Calculated properties

lead bromide (space group No. 225) by DFT (PBE) -> mean atomic volume 34.1 Å³/atom [experiment: PbBr2 (Pnma): volume = 30.34 Å³/atom (diffraction)]
wurtzite boron phosphide, -2.4% (112̄0) biaxial strain by PBEsol on HSE06 bands+SOC (remark: doubtful) -> isotropic average of the electron mobility at T = 300 K 900.0 cm2/V·s, average in-plane electron mobility at 300 K (strain plane) 323.2 cm2/V·s, mobility of electrons along the normal to the strained plane at T = 300 K 2054 cm2/V·s, hole mobility perpendicular to the strained plane at 300 K 2999 cm2/V·s [experiment: unstrained BP (zincblende, F-43m): electron mobility = 120 cm²/(V s) (300 K, drift mobility), hole mobility = 500 cm²/(V s) (300 K, heavy holes)]